Simulation summary

Task: estimate the r²SCAN result for Ca2YHfP4 [P2/m].
Answer: volume 22.4 Å³/atom

Task: estimate the GGA-PBEsol result for SrCeBiAuO6 [#6].
Answer: volume 14.6 Å³/atom

Q: What does PET-OMat-S (machine-learned potential) give for RuAl3 [#129]?
A: The volume is 14.5 Å³/atom.

Task: estimate the r2SCAN0 result for Zn2Te3O8 [C2/c].
Answer: volume 14.6 Å³/atom
In the lab, Zn2Te3O8 (C2/c) shows a volume of 14.82 Å³/atom (diffraction).

Q: What does r²SCAN give for CaMg3Se4 [Cm]?
A: The volume is 28.4 Å³/atom.

Task: estimate the r²SCAN result for Ba5Pd2Au5 [C2/m].
Answer: volume 30.2 Å³/atom

Q: What does r²SCAN give for A15 Nb3Pt [Pm-3n] (-1% biaxial strain in the (110) plane)?
A: The volume is 17.1 Å³/atom.
In the lab, unstrained Nb3Pt (Pm-3n) shows a volume of 16.96 Å³/atom (diffraction).

Q: What does EAM (force field) give for Co8NiAg [#156] (+2% biaxial strain in the (11-20) plane)?
A: The volume is 12.0 Å³/atom.

Task: estimate the r²SCAN result for ordered Al0.25In0.75P0.25As0.75 [#8].
Answer: volume 21.2 Å³/atom

Task: estimate the GGA-PBEsol result for Pd5In [C2/m].
Answer: volume 15.2 Å³/atom

Task: estimate the GGA-PBEsol result for ZrNiGe [#186].
Answer: volume 15.5 Å³/atom

Task: estimate the HSE06 result for chalcopyrite MgGeP2 (-2% biaxial strain in the (100) plane).
Answer: volume 21.6 Å³/atom

Q: What does r²SCAN give for CaPt6B4 [#164]?
A: The volume is 15.5 Å³/atom.

Q: What does HSE06 give for LaHS2 [#11] (-1% uniaxial strain along [100])?
A: The volume is 22.3 Å³/atom.

Task: estimate the r²SCAN result for CdPb5S2Se4 [#1].
Answer: volume 27.8 Å³/atom

Task: estimate the r²SCAN result for La3Ni3Sb4 [#220].
Answer: volume 23.3 Å³/atom